Calculated properties

Cd2OS (I-42d) | r²SCAN | percent expansion of the a axis for 1% volume expansion: 0.34 | per cent change in c-axis length for a unit-cell volume change of 1 per cent: 0.32
rutile hafnia, +2% biaxial strain parallel to (001) | HSEsol | theoretical min. direct gap: 5.339 eV; vs experiment: unstrained HfO2 (phase not stated): smallest direct gap 5.9 eV
Al2Be2O5 (C222_1) | HSE | theoretical electronic band gap: 8.06 eV
BiIn2O3ClF2 (Pbcm) | r2SCAN+rVV10 | bulk elastic modulus: 80 GPa
GaSSbSe3 (P1) | GGA-PBEsol | softest optical mode frequency at q = 0 (negative if unstable): 30.73 1/cm
AlCo4Fe3 (P4/mmm) | r²SCAN | average linear thermal expansion coefficient at 100 K: 3.7 ppm/K | average linear thermal expansion coefficient at 200 K: 7.4 ppm/K | average linear thermal expansion coefficient at 300 K: 8.5 ppm/K | average linear thermal expansion coefficient at 400 K: 8.9 ppm/K | average linear thermal expansion coefficient at 500 K: 9.2 ppm/K | average linear thermal expansion coefficient at 700 K: 9.3 ppm/K
Ba6Bi3O2 (I4/mmm) | r2SCAN+rVV10 | mean Bader charge on barium atoms: 1.32 e | mean Bader charge on bismuth atoms: -1.66 e | mean Bader charge on oxygen atoms: -1.47 e
Cd2FeO6Sb (R3) | r2SCAN+U | average atomic basin volume of cadmium from Bader analysis: 14.4 Å^3 | average atomic basin volume of iron from Bader analysis: 7.9 Å^3 | average atomic basin volume of antimony from Bader analysis: 9.2 Å^3 | average atomic basin volume of oxygen from Bader analysis: 13.0 Å^3
rock-salt ScN (Fm-3m), holes | HSE06 + spin-orbit coupling | maximum power factor per unit relaxation time (PF/τ) at 300 K: 9.4 ×10¹⁰ W/(m K² s) | maximum power factor per unit relaxation time (PF/τ) at 600 K: 27 ×10¹⁰ W/(m K² s) | maximum power factor per unit relaxation time (PF/τ) at 900 K: 48 ×10¹⁰ W/(m K² s)
Fe5O3Zr (P31m), lattice parameters set to ZrTi5O3 values | r²SCAN | softest optical mode frequency at q = 0 (negative if unstable): 49.44 1/cm
NbAlB4 (Immm) | r²SCAN | Al quadrupolar coupling constant CQ (absolute value): 5.12 MHz | highest pure quadrupole resonance frequency of aluminum: 1.43 MHz | EFG tensor eigenvalue Vzz for B: 0.94 ×10²¹ V/m² | asymmetry parameter η of the B EFG tensor: 0.38 | B quadrupolar coupling constant CQ (absolute value): 0.926 MHz | highest pure quadrupole resonance frequency of boron: 0.474 MHz
ZnB2O4 (C2/c), at 600 K | r²SCAN | cutoff frequency for 50% of the phonon heat transport in 100 nm grains: 263 1/cm | cutoff frequency for 90% of the phonon heat transport in 100 nm grains: 705 1/cm
magnesium phosphide (C2/m) | GGA-PBEsol | average volume per atom: 19.7 Å^3/atom; vs experiment: Mg3P2 (Pn-3m): volume 20.75 Å³/atom (diffraction)
BaGe2Ru2Sr (P4mm) | r²SCAN | Sr quadrupolar coupling constant CQ (absolute value): 0.881 MHz | highest pure quadrupole resonance frequency of strontium: 0.147 MHz | EFG tensor eigenvalue Vzz for Ru: 7.26 ×10²¹ V/m² | asymmetry parameter η of the Ru EFG tensor: 0.05 | Ru quadrupolar coupling constant CQ (absolute value): 80.7 MHz | highest pure quadrupole resonance frequency of ruthenium: 24.2 MHz
bismuth(III) selenide (P2_1/m) | HSE | theoretical min. direct gap: 1.46 eV | theoretical electronic band gap Eg with SOC included: 0.69 eV | theoretical lowest direct energy gap with spin–orbit effects: 0.78 eV; vs experiment: Bi2Se3 (rhombohedral, R-3m): band gap 0.3 eV (single crystal); Bi2Se3 (tetradymite, R-3m): band gap 0.27 eV (298 K)
Cu5Y4Zr (P4/mmm) | r²SCAN | plasma frequency ωp: 4.16 eV | vF,rms: 4.51 ×10⁵ m/s | ρλ: 14.1 ×10⁻¹⁶ Ω m² | minimum plasma frequency: 3.17 eV | maximum plasma energy ħω_p: 4.58 eV | electrical resistivity times electron mean free path (ρ·λ) for transport along the best axis: 11.8 ×10⁻¹⁶ Ω m²